Simulation summary

When the (001) surface of ZrCuGe (P4/nmm, tetragonal) (20.0 Å thick) is calculated with HSE06, the calculated band gap is 0.0 eV.

We ran HSE06 + SOC on the junction between germanium and MgSSe (Se content 6.25%), (110) orientation, at the in-plane lattice constant of GaAs and found that its hole barrier from the first layer into the second is 3.15 eV, its calculated first layer's gap is 0.711 eV and its calculated second layer's gap is 4.34 eV.

We ran MACE-MPA-0 (machine-learned potential) on SnPbBi2O4Cl2 (Amm2, orthorhombic) and found that its formation energy is -1.4 eV per atom.

When calcium(111)/Al-terminated 211 MAX-type Ti2AlC(0001) is calculated with r²SCAN+rVV10, the work of separation is 1.60 J/m², the work of adhesion (at most twice the metal's surface energy) is 1.12 J/m², the contact angle is 0 degrees and the spacing is 2.51 Å.

We ran r2SCAN on MgAg5Hg2 (Pbam, orthorhombic) and found that its density is 10.89 g/cm³, its energy above competing phases is 12 meV/atom, its cohesive energy is 2.18 eV/atom and its states at Fermi level is 0.26 per eV per atom.

We ran r2SCAN on Mn2PdZn9 (C2/m, monoclinic) and found that its states at the Fermi level per eV per atom of its element (Mn 3d) is 0.79, its states at the Fermi level per eV per atom of its element (Pd 4d) is 0.15 and its states at the Fermi level per eV per atom of its element (Zn 3d) is 0.010.

When a Cr substitutional on Zn in chalcopyrite-type ZnSiP2 (in the growth limit that most favours this defect) is calculated with r²SCAN with HSE06 band edges, the formation energy with Fermi level in mid gap is 0.95 eV.

We ran HSE06 on Sr3Fe3NbSi2O14 (P321) and found that its sizes of the largest moments within atomic spheres (Fe) is 3.86 μB and its sizes of the largest moments within atomic spheres (O) is 0.16 μB. In the lab, Sr3Fe3NbSi2O14 (P321) shows an ordered moment of 3.87 μB (for Fe, 1.8 K, neutron powder diffraction).

We ran TASK on ordered Ge0.5Si0.5S2 (I-4, tetragonal) and found that its hole mass (harmonic mean over directions) is 1.290 m_e.

When NaCuHfS3 (Cmcm, orthorhombic) is calculated with r2SCAN, the hole mass (along a) is 0.31 m_e, the hole mass (along c) is 1.0 m_e and the hole mass (along b) is 50 m_e.

We ran r2SCAN on ordered KNa0.5Li0.5Te0.5Se0.5 (I212121, orthorhombic) and found that its volume is 30 Å³ per atom.

When Ba4La2RuSbO12 (C2/m) is calculated with r²SCAN and HSE06, the highest polar longitudinal frequency is 714 cm-1.

We ran r2SCAN on MgNb4Pt5 (P4/mmm, tetragonal) and found that its permittivity at 633 nm (ε1) is -9.4 and its permittivity at 633 nm (ε2) is 29.

When BaCr2O4 (Pmmn, orthorhombic) is calculated with r²SCAN+U, the thermal expansion at 300 K (a) is 5.0 ppm/K, the thermal expansion at 300 K (b) is 8.2 ppm/K and the thermal expansion at 300 K (c) is 6.5 ppm/K.

When Pt5Cu2Si (Pbam, orthorhombic) is calculated with r2SCAN, the colour CIELAB (L*) is 81, the colour CIELAB (a*) is 1, the colour CIELAB (b*) is 6 and the colour CIELAB (C*) is 6.

When Y6Pd2Al (Immm, orthorhombic) is calculated with r2SCAN, the interband ε2 (0.5 eV) is 62, the interband ε2 (0.75 eV) is 51, the interband ε2 (1 eV) is 37, the interband ε2 (1.25 eV) is 30, the interband ε2 (1.5 eV) is 25 and the interband ε2 (2 eV) is 16.

We ran TASK on B6Sb5P (P31m) (+1.5% shear strain between [11-20] and [0001]) and found that its calculated band gap is 1.1 eV.

We ran PBEsol on the (100) surface of orthorhombic MgGeN2 (Pna21, orthorhombic) and found that its surface ionization energy is 4.9 eV.

When ordered Rb0.5Cs0.5InSe2 (P-6m2, hexagonal) is calculated with PBEsol, the elastic Debye temperature is 197.0 K.

We ran r²SCAN+rVV10 on BaAg2GeSeS3 (P1, triclinic) and found that its bulk over shear modulus is 2.46, its longitudinal sound speed is 3.67 km/s, its transverse sound speed is 1.88 km/s, its mean sound speed is 2.11 km/s, its Debye temperature is 218 K and its minimum lattice thermal conductivity is 0.50 W/(m K).

When NaKSe (R-3m, rhombohedral) is calculated with r2SCAN, the mean electron effective mass is 0.29 electron masses.

When ordered Ge2Sn2.5Si0.5C3 (Cm, monoclinic) is calculated with PET-MAD-S 1.6 (machine-learned potential), the formation energy is 0.6 eV per atom.

When Hg3SnPb2As3Sb3 (Cm) is calculated with PBEsol, the elastic Debye temperature is 140.1 K.

When PaCrAl (C2/m, monoclinic) is calculated with r2SCAN, the calculated band gap is 0.0 eV.

We ran r2SCAN on La2Pt3Al4Sn (P-4m2, tetragonal) and found that its states at Fermi level with spin-orbit coupling is 0.58 per eV per atom.

We ran r2SCAN on MgNi12Ga3 (P4/mmm) and found that its net magnetic moment is 0.3 μB per atom.

When RhAu2Zn (P4/mmm, tetragonal) is calculated with r2SCAN, the nearest neighbours (Au–Au) is 2.77 Å and the nearest neighbours (Rh–Zn) is 2.77 Å.

When Zr3IrN (Cmcm, orthorhombic) is calculated with r2SCAN, the colour CIELAB (L*) is 77, the colour CIELAB (a*) is -1, the colour CIELAB (b*) is 7 and the colour CIELAB (C*) is 7.

When Ag5F7 (P-1) is calculated with HSE06, the electronic permittivity is 7.77, the refractive index is 2.79, the birefringence is 2.277, the reflectance below the gap is 0.223 and the electronic polarisability is 28.6 Å³ per formula unit.

When Na3Cr3VO8 (C2) is calculated with r²SCAN+U, the Curie Weiss temperature is -114 K.

When AuZn3 (Pmmn, orthorhombic) is calculated with r2SCAN, the calculated band gap is 0.0 eV. As measured, AuZn3 (primitive cubic, Pm-3n) has a band gap of 0 eV (a metal, no gap).

When the (100) surface of CdZn3Te4 (P-43m) (ending in half a plane of Zn over 2 Te, from the bulk band edges) is calculated with HSE06, the surface electron affinity is 3.4 eV.